r2SCAN+D3(BJ) predicts that Na2H11PO8 (Pmn21) (+1.5% uniaxial strain along [100]) has a lattice constant a of 7.168 Å, a lattice constant b of 6.367 Å, a lattice constant c of 8.960 Å, a density of 1.754 g/cm³, a mean distance to the nearest neighbour of 1.216 Å and a shortest distance from H to its first shell of neighbours of 0.976 Å. Experimentally, Na2H11PO8 (Pmn21) has a = 7.19, b = 6.447, c = 9.23 Å (diffraction, on the paper's own axes).

RPBE gives Bi2Mo3O12 (dibismuth trimolybdenum dodecaoxide) (P2_1/c) (remark: it relaxed far from the starting structure) a lattice constant a of 7.962 Å, a lattice constant b of 14.735 Å, a lattice constant c of 11.608 Å and a cell angle β of 107.54 degrees.

HSE06 predicts that AcCuTeO6 (P312) has a lattice constant a of 5.157 Å, a lattice constant c of 5.394 Å, a density of 6.873 g/cm³, a mean distance to the nearest neighbour of 1.992 Å, a shortest distance from O to its first shell of neighbours of 1.917 Å and a longest distance from O to its first shell of neighbours of 1.981 Å.

r2SCAN gives Nb2W2Ge3Si5 (Pmm2) a lattice constant a of 4.643 Å, a lattice constant b of 4.645 Å and a lattice constant c of 8.110 Å.

HSE06 gives orthorhombic tridymite (SiO2) (C2221) (-2% uniaxial strain along [001]) a lattice constant a of 4.988 Å, a lattice constant b of 8.907 Å, a lattice constant c of 8.181 Å, a density of 2.196 g/cm³, a mean distance to the nearest neighbour of 1.604 Å and a shortest distance from O to its first shell of neighbours of 1.599 Å. In the lab, SiO2 (C2221) shows a = 5.034, b = 8.755, c = 8.212 Å (diffraction, on the paper's own axes). In the lab, unstrained SiO2 (α-tridymite, C2221) shows a density of 2.26 g/cm³.

r2SCAN predicts that Pb substituting for Ga in Mo3GaSe3 (P63/m) (1 in 4) has a lattice constant a of 8.781 Å, a lattice constant c of 4.492 Å, a mean distance from the doped site to its 12 nearest neighbours of 3.404 Å and a change in volume per atom of -0.032 %.

r2SCAN predicts that Zr3Se (Cmcm) has a lattice constant a of 3.693 Å, a lattice constant b of 10.31 Å, a lattice constant c of 8.745 Å, a density of 7.032 g/cm³, a mean distance to the nearest neighbour of 2.792 Å and a shortest distance from Se to its first shell of neighbours of 2.762 Å.

r2SCAN gives Zr3IrCoNiAl3 (P-6) (biaxial ε∥ = +2.4%, (0001) plane) a lattice constant a of 7.173 Å, a lattice constant c of 3.308 Å, a density of 7.484 g/cm³, a mean distance to the nearest neighbour of 2.574 Å, a shortest distance from Zr to its first shell of neighbours of 2.671 Å and a longest distance from Zr to its first shell of neighbours of 3.067 Å.

r2SCAN gives Pd2AgZn (Fm-3m) (at 8 GPa) a lattice constant a of 6.123 Å, a density of 11.17 g/cm³, a mean distance to the nearest neighbour of 2.651 Å, a shortest distance from Pd to its first shell of neighbours of 2.651 Å, a longest distance from Pd to its first shell of neighbours of 2.651 Å and a change in volume of -4.645 %.

r2SCAN predicts that Ge3Si3C2 (Pmm2) (6 GPa) has a lattice constant a of 3.468 Å, a lattice constant b of 3.507 Å, a lattice constant c of 9.962 Å, a density of 4.470 g/cm³, a mean distance to the nearest neighbour of 2.104 Å and a shortest distance from Si to its first shell of neighbours of 1.988 Å.

r2SCAN predicts that In4N2AsSb (Pmm2) has a lattice constant a of 3.857 Å, a lattice constant b of 8.066 Å and a lattice constant c of 5.799 Å.

vdW-DF2 gives Heusler Ni2MnSn (Fm-3m) a lattice constant a of 6.221 Å. Measurements on Ni2MnSn (Fm-3m) find a = 6.05 Å (L2_1 Heusler).

r2SCAN gives BaSrZnMoO6 (F-43m) a lattice constant a of 8.023 Å, a density of 6.203 g/cm³ and a mean distance to the nearest neighbour of 2.119 Å.

HSE06 gives Pb4SnSe2Te3 (I4mm) a lattice constant a of 4.492 Å, a lattice constant c of 32.05 Å, a density of 7.642 g/cm³ and a mean distance to the nearest neighbour of 3.028 Å.

HSE06 gives BaMnZnF6 (P312) a lattice constant a of 5.519 Å, a lattice constant c of 5.546 Å, a density of 4.218 g/cm³ and a mean distance to the nearest neighbour of 2.119 Å.

LDA predicts that gamma-Si3N4 (Fd-3m) has a lattice constant a of 7.691 Å. Experimentally, Si3N4 (Fd-3m) has a = 7.8 Å (γ, powder, X-ray diffraction).

r2SCAN predicts that 2H-aluminum phosphide (0.5 GPa) has a lattice constant a of 3.855 Å, a lattice constant c of 6.335 Å, a density of 2.361 g/cm³, a mean distance to the nearest neighbour of 2.363 Å, a shortest distance from Al to its first shell of neighbours of 2.363 Å and a longest distance from Al to its first shell of neighbours of 2.373 Å. When AlP (F-43m) at ambient pressure is measured, the density is 2.41 g/cm³.

r2SCAN+D4 gives EuZnGeS4 (Fddd) a lattice constant a of 12.144 Å, a lattice constant b of 20.317 Å and a lattice constant c of 20.364 Å. Experimentally, it has a = 12.234, b = 20.398, c = 20.682 Å (296 K, diffraction, on the paper's own axes).

r2SCAN+D3(BJ) predicts that Bi2Te3 (bismuth telluride) (Cm) has a lattice constant a of 7.568 Å, a lattice constant b of 4.374 Å, a lattice constant c of 10.98 Å, a density of 7.516 g/cm³, a mean distance to the nearest neighbour of 3.094 Å and a mean distance from Te to its 3 nearest neighbours of 3.125 Å. Experiment gives Bi2Te3 (R-3m) a density of 7.8587 g/cm³.

PBEsol predicts that Fe5Co4Ni (P4/m) has a lattice constant a of 6.231 Å, a lattice constant c of 2.822 Å, a density of 8.694 g/cm³, a mean distance to the nearest neighbour of 2.416 Å, a shortest distance from Co to its first shell of neighbours of 2.412 Å and a longest distance from Co to its first shell of neighbours of 2.430 Å.

r2SCAN gives Pb on the In site in Ti5In3 (P6_3/mcm) (sublattice concentration 1/12) a lattice constant a of 8.068 Å, a lattice constant c of 5.449 Å, a mean distance from the doped site to its 11 nearest neighbours of 2.973 Å and a change in volume per atom of 0.285 %.

HSE06 predicts that Br on the Cl site in LiH2OCl (Pmma) (sublattice concentration 1/8) has a lattice constant a of 5.909 Å, a lattice constant b of 3.890 Å, a lattice constant c of 5.051 Å, a mean distance from the doped site to its 2 nearest neighbours of 2.284 Å and a change in volume per atom of 1.911 %.

r2SCAN gives In on the Ge site in ZnGeSn2O6 (R3) (sublattice concentration 1/4) a lattice constant a of 5.422 Å, a lattice constant c of 14.30 Å, a mean distance from the doped site to its 6 nearest neighbours of 2.207 Å and a change in volume per atom of 1.531 %.

r2SCAN gives C on the N site (next to 4 In and 2 Sc) in Sc3In2AlN6 (P2/m) (with 16.7% carbon) a lattice constant a of 5.565 Å, a lattice constant b of 3.152 Å, a lattice constant c of 7.884 Å, a mean distance from the doped site to its 6 nearest neighbours of 2.312 Å and a change in volume per atom of 1.907 %.